| Crystal | Symmetry | Case | Theory | Volume [Å³ per atom] | lab value |
|---|---|---|---|---|---|
| HgCu2SbS4 | No. 121 | - | N12 | 22 | - |
| Ca3Pd2Al3 | Pnma | - | r²SCAN | 23 | - |
| EuPd2Si2 | P4/nmm | - | HSEsol | 18 | - |
| Li3Dy | No. 225 | - | GGA-PBEsol | 24 | - |
| Mn2Fe4AlIn5 | I4/mmm | - | r²SCAN | 16 | - |
| Sc3SbTe2 | No. 15 | - | GGA-PBEsol | 25 | - |
| Nb4ZnC2P | No. 38 | - | GGA-PBEsol | 14 | - |
| LaAlB2O6 | No. 148 | - | r²SCAN | 11 | - |
| Ba3Rh2F12 | No. 224 | - | r²SCAN+rVV10 | 16 | - |
| BaSrAsBr | R3m | - | vdW-DF2 | 39 | - |
| Au2CuSbSe4 | No. 121 | 0.5 GPa | GGA-PBEsol | 25 | - |
| SiGeCl4 | No. 31 | +3% (100) biaxial strain | PET-OMat-S+D3(BJ) (machine-learned potential) | 30 | - |
| TlAgRe2O8 | No. 12 | - | r²SCAN+rVV10 | 16 | - |
| Fe7Ni2 | P-3m1 | - | r²SCAN | 12 | - |
| AuInS2 | No. 194 | - | r²SCAN | 24 | - |
| Ba4Sb2O | No. 11 | - | r²SCAN+rVV10 | 38 | Ba4Sb2O (I4/mmm): volume 33.55 Å³/atom (diffraction) |
| AlGa3S4Te2 | No. 8 | - | PET-OMAD-S (machine-learned potential) | 25 | - |
| RbBaHgSb | No. 216 | - | LDA | 34 | - |
| double perovskite NaLa2TaO6 | - | -2.4% (010) biaxial strain | GGA-PBEsol | 13 | - |
| La5Ga3 | No. 140 | - | r²SCAN | 30 | La5Ga3 (P4/ncc): volume 30.02 Å³/atom (diffraction) |
| Cd2HgSSe2 | No. 164 | - | r²SCAN+rVV10 | 22 | - |
| Cd2HgZnSe4 | No. 8 | -0.8% (001) biaxial strain | HSE | 27 | - |
| PtIn2 | No. 225 | - | HSE | 22 | volume 21.37 Å³/atom (diffraction) |
| SnSc4Se7 | No. 164 | - | r²SCAN+rVV10 | 25 | - |
| SiSb4Se7 | P-3m1 | - | rev-vdW-DF2 | 26 | - |
| C6H9BrN4O | No. 2 | - | r²SCAN+rVV10 | 10 | volume 10.99 Å³/atom (223 K, diffraction) |
| ScNi2Si2 | No. 139 | - | r²SCAN | 14 | - |
| InGeTe3 | No. 11 | - | r²SCAN+rVV10 | 31 | - |
| LiMgGeOsO6 | Pnn2 | - | r²SCAN | 10 | - |
| NdNi4Al | No. 65 | - | r²SCAN | 14 | - |
| Sc4Ir3 | No. 166 | - | r²SCAN | 19 | - |
| Ce5Zr2O12 | No. 12 | - | r²SCAN+U | 15 | - |